[PBEsol] HfNbWC₂ [R3m]: resistivity ρ at 300 K = 20.3 μΩ cm
[r2SCAN] Sr₂Zn₃ [Cmcm]: formation enthalpy = -0.23 eV per atom
[Boltzmann equation in the hybrid HSE06] Sr₂CuCoN₂ [Pmmm], temperature: 300 (remark: without scattering by spins): direction-averaged lattice thermal conductivity κ_lat at 300 K from the HSE06 phonon BTE = 19.83 W/(m K), LTC in the most thermally resistive direction at 300 K from the phonon Boltzmann equation at the HSE06 level = 6.88 W/(m K), ratio of maximum to minimum directional lattice thermal conductivity at 300 K from the Boltzmann transport equation with HSE06 = 4.54
[LDA] CaTi₂Ir₂ [I4/mmm]: near-Fermi-level density of states (DOS, window half-width ≈ 0.2 eV) = 0.842 states/eV per atom
[HSE06] CuAu-I ordered In₀.₅Ga₀.₅As [P4̄m2], Si_{In}-Va_{In}, ordered alloy: total magnetic moment in charge state -1 = 1 μ_B, total magnetic moment in charge state -2 = 0 μ_B
[r2SCAN] pyrochlore Cd₂Sb₂O₇: atomic volume = 12.4 Å3/atom
[r2SCAN] Sr2Nb2O7 [C2/m]: total (electronic + ionic) dielectric constant = 13.0 [lab value: Sr2Nb2O7 (Cmc21): static permittivity 42 (at 100 kHz)]
[r2SCAN] Sr₃PtGa₃ [C2/m]: Sr 4d partial density of states at the Fermi level per eV per Sr atom = 0.37, Pt 5d partial density of states at the Fermi level per eV per Pt atom = 0.21, Ga 4s partial density of states at the Fermi level per eV per Ga atom = 0.024, Ga 4p partial density of states at the Fermi level per eV per Ga atom = 0.57
[r2SCAN+rVV10] V₃C [Pmmn] (remark: doubtful: it includes the strain energy of another functional's geometry): energy difference ΔE with respect to the Cmcm phase = 37.87 meV atom⁻¹
[LDA] WPtCu [P4/nmm] (remark: doubtful: it includes the strain energy of another functional's geometry): formation enthalpy = -0.15 eV per atom
[PBEsol] LaAlTa₂O₈ [Cmmm]: minimum optical phonon frequency ω_min at the Γ point (imaginary modes negative) = -211.1 cm-1, average electronic part of the relative permittivity = 4.905, isotropically averaged refractive index n(λ → ∞) = 2.215
[r2SCAN] CrFe₃ (111) surface [Pm3̄m]: specific surface energy = 2.27 J/m²
[r2SCAN] MgHfRhPd [F-43m]: calculated band gap including spin-orbit coupling = 0.00 eV
[r2SCAN + SOC] V₂O₅ [Fdd2], electrons in the conduction band: S (300 K, doping 1e+18 cm⁻³) = -692 μV/K, S (300 K, doping 1e+19 cm⁻³) = -494 μV/K, S (300 K, doping 1e+20 cm⁻³) = -299 μV/K, S (300 K, doping 1e+21 cm⁻³) = -121 μV/K
[r2SCAN] Ta₃VB₈ [P6/mmm]: magnetic moment per atom = 0.00 Bohr magnetons per atom
[revTPSS] MnVCo₆Al₄ [I4/mmm]: magnetic moment per atom = 0.52 Bohr magnetons per atom
[r2SCAN] HfZrAuN [Cmcm]: atomic volume = 15.8 Å3/atom
[r2SCAN+rVV10] cubic CdSe (110)/orthorhombic AlTaO₄ (010): ideal work of separation = 0.57 J/m², shortest interatomic distance across the interface = 2.30 angstrom, interfacial dipole energy = 0.12 eV
[r2SCAN] YBi₂ScO₆ (112̄0) surface [R3], O-terminated, with O and O beneath, from the bulk band edges: E_vac − E_VBM = 6.45 eV
[r2SCAN] cubic KTaO₃ (remark: doubtful: two programs disagree under PBEsol): minimum optical phonon frequency ω_min at the Γ point (imaginary modes negative) = -26.74 cm-1
[r2SCAN+rVV10] ordered ZnTe₀.₅S₀.₅ (102) surface [I4̄2d]: E_vac − E_VBM = 5.77 eV
[r2SCAN+rVV10] RbAuPSe₂S [C2/m]: atomic volume = 26.9 Å3/atom
[r2SCAN+rVV10] hexagonal Ru₂B₃ (101̄1)/cubic SrSe (100) (remark: this method failed a lab check: work of separation): ideal work of separation = 1.34 J/m²
[r2SCAN] SrRuO₃ [P2₁/m]: electron effective mass along the b axis = 3.0 mₑ
[r2SCAN] Si (111) covered by TiSb: specific interface energy γi = 0.67 J/m²
[r2SCAN+D3(BJ)-ATM] ordered Mg₀.₂Cd₀.₄Zn₀.₄Se (112̄0) surface [R3m], t_film = 8.3 Å: specific surface energy = 0.47 J/m²
[r2SCAN] In2Ga2Ge [P4/mbm]: electric field gradient Vzz at In = 5.43 ×10²¹ V/m², electric field gradient asymmetry η at the indium nucleus = 0.27, In quadrupolar coupling constant CQ (absolute value) = 101 MHz, highest nuclear quadrupole resonance frequency of indium = 16.8 MHz, electric field gradient Vzz at Ga = 3.76 ×10²¹ V/m², electric field gradient asymmetry η at the gallium nucleus = 0.75
[EAM (force field)] CoPt₂Pd₃ [R32]: bulk elastic modulus = 240 GPa
[SOGGA] MnTiO₃ (001) surface [Pnma], t_film = 10.2 Å (remark: not the ground state; doubtful: the cells may differ in a second way, such as a distortion that only some of them made, so their differences needn't come from the stated change): calculated energy band gap = 1.08 eV
[r2SCAN+rVV10] Zn₂P₂S₆ [C2/m]: energy above hull (E_hull) = 0.0 meV atom⁻¹, cohesive energy Ec = 3.42 eV per atom, density = 3.23 g/cc [lab value: density 3.24 g/cm³ (monoclinic, calculated from lattice parameters, X-ray)]
[r2SCAN+U] CoGaAlO₄ [P4₁22], T = 300 K: κph = 20 W/(m K), κ_lat without phonon-isotope scattering = 20 W/(m K), κ_lat (grain size 100 nm) = 8.2 W/(m K), phononic thermal diffusivity = 6.6 mm²/s, CV/V = 2.99 MJ/(m³ K), heat-capacity-weighted anharmonic linewidth (% of frequency) = 1.2
[optB86b-vdW] CeAl₂ [Fd3̄m]: formation enthalpy = -0.45 eV per atom [lab value: formation enthalpy -150 kJ/mol, or -0.518 eV per atom (at 300 K, by direct isoperibol calorimetry)]